First-principles data

* monoclinic TaAs2 (100) on a rhombohedral SrUO4 (01-12) substrate: r2SCAN+rVV10 shortest nearest-neighbor distance across the interface 1.87 Å, potential step due to the interface dipole 0.76 eV
* MgZnSe2 (space group R3m, No. 160), Li replacing Mg: r2SCAN+rVV10 with HSE06 band edges (remark: further charges may be stable) acceptor ionization energy (0/-) 0.63 eV, transition level ε(0/-) measured down from the CBM 2.13 eV
* Ba2AgP2 (space group C2/m, No. 12): r2SCAN+rVV10 bulk modulus K 52 GPa
* cubic perovskite strontium metasilicate: r2SCAN + spin-orbit coupling r2SCAN gap with SOC 3.76 eV
* Y4GePTe2 (space group Cmmm): PET-MAD-S 1.6 (machine-learned potential) bulk modulus K 66 GPa
* Er2FeSi2 (space group C2/m, No. 12): r²SCAN erbium 5d occupation number per atom 2.2, occupied Er 5d band center relative to the Fermi level -2.48 eV, iron 3d occupation number per atom 6.8, occupied Fe 3d band center relative to the Fermi level -2.40 eV, silicon 3p occupation number per atom 3.1, occupied Si 3p band center relative to the Fermi level -2.97 eV
* Ce3NiPt2Pb2Sn (space group Amm2, No. 38): r²SCAN plasma frequency 2.19 eV, rms Fermi velocity ⟨v_F²⟩^(1/2) 2.82 ×10⁵ m/s, electrical resistivity times electron MFP 32.7 ×10⁻¹⁶ Ω m², smallest principal plasma frequency 1.71 eV, plasma frequency along the direction where it is highest 2.79 eV, product of bulk resistivity and mean free path (ρ0λ) along the optimal axis 20.1 ×10⁻¹⁶ Ω m²
* L10 CoPt, -1.5% (001) biaxial strain: HSE03 theoretical energy gap 0.00 eV; vs measured: unstrained CoPt (phase not stated): band gap = 0 eV (metallic, no gap)
* Rb4H4TeSSe2 (space group Cm, No. 8): HSE06 formation enthalpy -0.74 eV/atom
* Cs3PO4 (space group Pnma): r²SCAN specific heat at constant volume at 298 K 0.316 J/g·K
* YMg3Pt (space group P2_1/m, No. 11): r²SCAN elastic constant C44 10.8 GPa, elastic constant C55 17.5 GPa, elastic constant C66 30.1 GPa, elastic constant C15 7.8 GPa, elastic constant C25 -3.4 GPa, elastic constant C35 -6.3 GPa
* CoZnSb (space group F-43m, No. 216): r²SCAN bulk modulus K 121 GPa
* Hf2BTe (space group R-3m): r²SCAN volume 18.9 Å3/atom
* Tb3ReO7 (space group Amm2, No. 38): r2SCAN and HSE06 static dielectric constant ε0 20.2
* Tl2PbPuF8 (space group Pmmm, No. 47): r²SCAN effective mass of holes in the b direction 3.2 mₑ, hole effective mass along the a axis 8.1 mₑ, mh* (∥ c) 33 mₑ
* Eu2BN2I (space group P2_1/m, No. 11): r²SCAN elastic constant C44 11.6 GPa, elastic constant C55 15.6 GPa, elastic constant C66 19.7 GPa, elastic constant C15 4.5 GPa, elastic constant C25 4.5 GPa, elastic constant C35 3.0 GPa
* NH4WCl6 (space group C2/c, No. 15): r2SCAN+U+rVV10 energy separation to the next valence band of the same spin 0.81 eV
* AgSn2InTe4 (space group P2/m, No. 10): r²SCAN density of states N(E) averaged over approximately EF ± 0.4 eV 0.353 states/eV per atom
* Y6Ga2S3 (space group C2/m, No. 12): r²SCAN unscreened free-electron (Drude) plasma energy 2.17 eV, minimum unscreened plasma energy over polarizations 2.04 eV, ħω of the lowest plasmon 13.46 eV, −ε1/ε2 at 633 nm 0.01, fraction of incident sunlight absorbed by an opaque specimen 53 %, visible transmittance T_vis at a film thickness of 10 nm 42 %
* stannous hydrogen phosphate (SnHPO4) (space group P2_1/c, No. 14): r2SCAN+rVV10 volume 12.6 Å3/atom; vs measured: volume = 12.88 Å³/atom (diffraction)
* SrIr2 (space group Fd-3m): r²SCAN highest phonon frequency ω_max 188 cm^-1, ⟨ωph⟩ 112 cm^-1, Debye characteristic temperature from the first moment of the phonon spectrum 216 K, maximum phonon gap 0 cm^-1, zero-point energy (ZPE) 20.9 meV atom⁻¹, specific heat at constant volume at 298 K 0.154 J/g·K; vs measured: Debye temperature = 180 K (calorimetric, T³ term of the low-temperature heat capacity)
* 4H-carborundum, S–F complex (S_C–F_i): HSE06 transition level ε(3+/+) measured from the VBM 0.06 eV, transition level ε(3+/+) measured down from the CBM 3.08 eV, transition level ε(+/0) measured from the VBM 2.89 eV, donor ionization energy (+/0) 0.25 eV, acceptor ionization energy (0/-) 3.13 eV, transition level ε(0/-) measured down from the CBM 0.01 eV
* BaSrMgSi2O7 (space group P2_1, No. 4), vacancy on the O sublattice, at (0.24, 0.69, 0.13) on Wyckoff site 2a, growth optimized to form this defect: r2SCAN with HSE06 band edges (remark: further charges may be stable) formation energy E_f of the defect with charge +1 for a Fermi level at the top of the valence band -1.93 eV, formation energy E_f of the defect with charge 0 for a Fermi level at the top of the valence band 1.18 eV
* Sr3In7Ga4 (space group P-1, No. 2), neutral vacancy on the In sublattice (4-fold site), vs. pure elements, 28 atoms/cell: PBEsol ΔEf 0.66 eV